Simulation summary

With r2SCAN, we obtain for tetragonal MoO2 a unit cell dimension a of 4.635 Å, a lattice parameter c of 3.188 Å, a mass density of 6.204 g/cc, an average nearest-neighbour interatomic distance of 1.998 Å, a minimum distance from O to its nearest neighbors of 1.998 Å and a longest O–X distance (X = first-shell neighbor) of 2.044 Å. Experimentally, MoO2 (P42/mnm) has a = 4.847, c = 2.814 Å (diffraction). Experimentally, MoO2 (rutile-type) has a density of 6.47 g/cm³.
With vdW-DF-cx, we obtain for TiCl4 (space group P2_1/c) a unit cell dimension a of 9.918 Å, a unit-cell edge length b of 6.662 Å, a lattice parameter c of 9.943 Å and a crystallographic angle β of 102.23 °.
Calculations on MnFe2Ni (space group I4/mmm) ((001) biaxial strain, ε = +2%) with PBEsol (remark: doubtful) yield a unit cell dimension a of 3.524 Å, a lattice parameter c of 7.012 Å, a mass density of 8.595 g/cc, an average nearest-neighbour interatomic distance of 2.485 Å, a minimum distance from Fe to its nearest neighbors of 2.485 Å and a longest Fe–X distance (X = first-shell neighbor) of 2.492 Å.
Calculations on Sc2RuGa (space group P4/mmm) (under 1.5 GPa) with r2SCAN yield a unit cell dimension a of 3.282 Å, a lattice parameter c of 6.424 Å, a mass density of 6.256 g/cc, an average nearest-neighbour interatomic distance of 2.793 Å and an average distance from the Ga site to its 14 nearest neighbors of 3.045 Å.